At the LDA level, PbHfO3 [R3m, no. 160] shows a mean atomic volume of 13.6 Å³ per atom. Experimentally, PbHfO3 (Pbam) has a volume of 13.97 Å³/atom (diffraction). At the r²SCAN level, K2Ga2As2O7 [P-3m1, no. 164] shows an average Bader charge of K of 0.87 e, an average Bader charge of Ga of 1.97 e, an average Bader charge of As of 1.74 e and an average Bader charge of O of -1.31 e. At the r²SCAN level, CsScV2O7 [C2] shows a conduction-band effective mass of 5.00 m_0. According to r²SCAN, AgCoCr4Se8 [F-43m, no. 216] has a mean onsite force constant of the silver atoms of 88 N/m, a mean onsite force constant of the cobalt atoms of 116 N/m, a mean onsite force constant of the chromium atoms of 149 N/m and a mean onsite force constant of the selenium atoms of 127 N/m. According to HSE06, FeF3 [Fd-3m] has a maximum absolute local magnetic moment on Fe (atomic-sphere integration) of 4.13 μ_B and a maximum absolute local magnetic moment on F (atomic-sphere integration) of 0.16 μ_B. Measurements on it find an ordered moment of 3.32 μB (for Fe, by neutron scattering). According to MACE-MPA-0 (machine-learned potential), Ta3Ir5 [Amm2, no. 38] has a bulk elastic modulus of 325 GPa. According to PBEsol, TaBiO5 [P4/n] has a heat of formation of -1.68 eV per atom. According to r²SCAN+U, RbCeSn2Br8 [P-1, no. 2] has an average Bader charge of Rb of 0.86 e, an average Bader charge of Ce of 2.00 e, an average Bader charge of Sn of 1.21 e and an average Bader charge of Br of -0.66 e.